{"formula": "monoclinic Ca2FeSbO6", "sg": "No. 14", "xc": "r2SCAN+U", "total magnetic moment per atom [Bohr magnetons per atom]": 0.00}
{"formula": "trigonal ordered Cd0.5Hg0.5Te", "sg": "No. 156", "case": "-3% axial strain in the [11-20] direction", "xc": "PBEsol+D3", "lowest zone-center optical phonon frequency (negative if imaginary) [cm^-1]": 19.41}
{"formula": "orthorhombic Cs2SiN2", "sg": "No. 72", "case": "spin polarisation off", "xc": "r2SCAN+rVV10", "formation energy per atom [eV/atom]": -0.70}
{"formula": "Sn2P2Se6", "sg": "R-3", "xc": "HSE06+D3", "calculated smallest direct gap [eV]": 1.66, "density [g cm⁻³]": 4.98, "decomposition energy (negative if stable) [meV/atom]": 52, "lab value": "Sn2P2Se6 (phase not stated): density = 5.11 g/cm³ (monoclinic); Sn2P2Se6 (Pc): band gap = 2.0 eV (77 K)"}
{"formula": "w-InN", "case": "-0.8% (0001) biaxial strain", "xc": "DFT-PBEsol", "volume per atom [Å3/atom]": 15.4, "lab value": "unstrained InN (P63mc): volume = 15.39 Å³/atom (diffraction)"}
{"formula": "tetragonal MgPt", "sg": "No. 123", "xc": "phonons alone in r2SCAN, at 300 K", "electronic mean free path ℓ at T = 300 K calculated with r²SCAN [nm]": 50.1}
{"formula": "monoclinic Sb2Te5O16F8 (100) surface", "sg": "No. 14", "xc": "HSE06, with the vacuum from r2SCAN+rVV10", "surface HSE06 ionization potential [eV]": 10.73, "EA (HSE06, most stable surface) [eV]": 7.35}
{"formula": "tetragonal Ba2ZrSnO6", "sg": "No. 123", "case": "+2.4% biaxial (001) strain at constant perpendicular cell length", "xc": "rigid-ion Morse (force field)", "elastic strain energy [meV/atom]": 19.53, "mean in-plane stress σ_∥ (positive = tensile) [GPa]": 8.412}